{"compound": "scheelite-type BaMoO4", "space_group": "I41/a", "method": "r2SCAN meta-GGA", "volume per atom [Å³ per atom]": 16.8, "measured": "volume = 16.67 Å³/atom (298 K, diffraction)"}